{"formula": "RhCuAl4", "sg": "I422", "xc": "SevenNet-l3i5 (machine-learned potential)", "C44 [GPa]": 26.62, "Poisson's ratio (Voigt–Reuss–Hill average)": 0.415, "polycrystalline longitudinal elastic wave velocity v_l [km s⁻¹]": 5.450, "isotropic aggregate V_S [km s⁻¹]": 2.078, "Debye temperature from elastic constants [K]": 283.4}
{"formula": "CaMgO4", "sg": "P21/c", "case": "(001)-oriented surface, film 5.2 angstroms in thickness", "xc": "GGA-PBEsol", "valence band maximum below the vacuum level [eV]": 4.69}
{"formula": "CuAg3Br4", "sg": "Pm-3m", "xc": "PET-OMAD-S (machine-learned potential)", "B_0 [GPa]": 56}
{"formula": "CdAs2O6", "sg": "P-31m", "xc": "DFT-LDA", "volume [Å³/atom]": 10.9, "observed": "volume 10.91 Å³/atom (293 K, diffraction)"}
{"formula": "Ca3Rh8B6", "sg": "Fmmm", "xc": "r2SCAN meta-GGA", "ΔH_f [eV/atom]": -0.70}
{"formula": "Hf2S", "sg": "P63/mmc", "xc": "r2SCAN meta-GGA", "minimum eigenvalue of the electron-phonon resistivity tensor ρ_e-ph at 300 K [uOhm cm]": 41.54}
{"formula": "Nb2FeB2", "sg": "Pbam", "xc": "r2SCAN meta-GGA", "largest site-resolved magnetic moment [μ_B]": 2.39, "magnetization [T]": 0.00, "unsigned degree of spin polarisation at E_F [%]": 0.0, "energy of the lowest non-ferromagnetic order relative to the ferromagnetic state [meV per magnetic atom]": -32.9}
{"formula": "TlLaGeCl6", "sg": "P3", "xc": "r2SCAN, of the electrons alone, at long wavelengths", "Δn": 0.040, "real part of the refractive index": 2.033}
{"formula": "NaCl·H2O", "sg": "Pmma", "xc": "r2SCAN+rVV10", "volume [Å³/atom]": 13.7}
{"formula": "ZrPtSi", "sg": "Pnma", "xc": "LDA (VWN)", "computed energy gap [eV]": 0.00}
{"formula": "Si2CSn", "sg": "Fmm2", "xc": "GGA-PBEsol", "lowest zone-centre optic mode frequency (negative when imaginary) [cm⁻¹]": 133.7}
{"formula": "LaRu2Ga2", "sg": "P4/mmm", "xc": "r2SCAN meta-GGA", "ΔH_f [eV/atom]": -0.36}
{"formula": "SrBr2", "sg": "I41/amd", "xc": "r2SCAN meta-GGA", "ΔH_f [eV/atom]": -2.37, "observed": "SrBr2 (P4/n): formation enthalpy -717.6 kJ/mol (298 K)"}
{"formula": "SiH", "sg": "P21/m", "xc": "r2SCAN+rVV10", "ΔH_f [eV/atom]": 0.04}
{"formula": "AlBP2", "sg": "P3m1", "case": "-1.5% uniaxial strain parallel to [1-100]", "xc": "DFT-LDA", "remark": "doubtful: the gap is so narrow that the bands may be crossed or inverted", "computed lowest direct band-gap energy E_dir [eV]": 1.301}
{"formula": "K2PbO3", "sg": "Cmc21", "xc": "r2SCAN meta-GGA", "ρ [g/cm^3]": 4.98, "formation energy with respect to competing phases [meV atom⁻¹]": 29, "cohesive energy (E_coh) [eV/atom]": 3.55}